First-principles data

According to r²SCAN, hexagonal gadolinium oxysulfide has an AFM–PM transition temperature T_N of 5.8 K, a mean-field transition temperature T_MF of 11 K, a Curie-Weiss temperature θ_CW of -33 K, a magnon band width of 1.6 meV, a maximum spin wave speed c_max of 0.72 km s⁻¹ and a lowest spin-wave speed c_min of 0.26 km s⁻¹. In experiments on Gd2O2S (P-3m1), the Néel temperature is 5.5 K (from the specific heat's peak, on a polycrystal).

According to r²SCAN+U, CrPO4 in Pnma has an AFM–PM transition temperature T_N of 11 K, a mean-field transition temperature T_MF of 16 K, a Curie-Weiss temperature θ_CW of -6.4 K, a magnon band width of 3.2 meV, a maximum spin wave speed c_max of 1.2 km s⁻¹ and a lowest spin-wave speed c_min of 0.68 km s⁻¹. As measured, CrPO4 (β, CrVO4 type, Cmcm) has a Néel temperature of 22 K.

At the r²SCAN+U+rVV10 level, Rb2CuBr2Cl2 in Cmce shows an AFM–PM transition temperature T_N of 18 K, a mean-field transition temperature T_MF of 41 K, a Curie-Weiss temperature θ_CW of 41 K and a magnon band width of 42 meV. When Rb2CuBr2Cl2 (phase not stated) is measured, the Néel temperature is 17.2 K.

At the r²SCAN+U level, cobalt tellurite in Pnma shows an AFM–PM transition temperature T_N of 28 K, a mean-field transition temperature T_MF of 44 K, a Curie-Weiss temperature θ_CW of -44 K, a magnon band width of 8.0 meV, a maximum spin wave speed c_max of 3.3 km s⁻¹ and a lowest spin-wave speed c_min of 1.3 km s⁻¹. As measured, it has a Néel temperature of 78 K (from the magnetic susceptibility).

At the r²SCAN+U level, MnPtTiO6 in P-31c shows an AFM–PM transition temperature T_N of 22 K, a mean-field transition temperature T_MF of 30 K, a Curie-Weiss temperature θ_CW of -42 K, a magnon band width of 6.2 meV, a maximum spin wave speed c_max of 4.1 km s⁻¹ and a lowest spin-wave speed c_min of 2.1 km s⁻¹.

At the r²SCAN level, Sr2CoO2Br2 in I4/mmm shows an AFM–PM transition temperature T_N of 163 K, a mean-field transition temperature T_MF of 359 K, a Curie-Weiss temperature θ_CW of -306 K, a magnon band width of 69 meV and a maximum spin wave speed c_max of 30 km s⁻¹.

At the r²SCAN+U level, strontium iron tungstate in P-1 shows an AFM–PM transition temperature T_N of 35 K, a mean-field transition temperature T_MF of 48 K, a Curie-Weiss temperature θ_CW of -35 K, a magnon band width of 9.1 meV, a maximum spin wave speed c_max of 5.3 km s⁻¹ and a lowest spin-wave speed c_min of 1.5 km s⁻¹. When Sr2FeWO6 (double perovskite, P21/c) is measured, the Néel temperature is 39 K.

According to r²SCAN+U, iron borate in Pnma has an AFM–PM transition temperature T_N of 309 K, a mean-field transition temperature T_MF of 431 K, a Curie-Weiss temperature θ_CW of -483 K, a magnon band width of 45 meV and a maximum spin wave speed c_max of 15 km s⁻¹. Experimentally, FeBO3 (R-3c) has a Néel temperature of 75.8 °C (single crystal, 57Fe-enriched).

At the r²SCAN+U+rVV10 level, titanium(III) oxychloride in Pmmn shows an AFM–PM transition temperature T_N of 13 K, a mean-field transition temperature T_MF of 70 K and a Curie-Weiss temperature θ_CW of -54 K.

At the r²SCAN+rVV10 level, NaIrCl6 in C2/c shows an AFM–PM transition temperature T_N of 64 K, a mean-field transition temperature T_MF of 114 K, a Curie-Weiss temperature θ_CW of -136 K, a magnon band width of 32 meV, a maximum spin wave speed c_max of 22 km s⁻¹ and a lowest spin-wave speed c_min of 7.2 km s⁻¹.

At the r²SCAN+U level, Lu2MgCrO6 in P-1 shows an AFM–PM transition temperature T_N of 14 K, a mean-field transition temperature T_MF of 21 K, a Curie-Weiss temperature θ_CW of 15 K, a magnon band width of 9.3 meV, a maximum spin wave speed c_max of 1.3 km s⁻¹ and a lowest spin-wave speed c_min of 0.41 km s⁻¹.

According to r²SCAN+U, RbMn3O6 in C2/m has an AFM–PM transition temperature T_N of 51 K, a mean-field transition temperature T_MF of 131 K, a Curie-Weiss temperature θ_CW of 41 K, a magnon band width of 30 meV, a maximum spin wave speed c_max of 2.3 km s⁻¹ and a lowest spin-wave speed c_min of 0.30 km s⁻¹.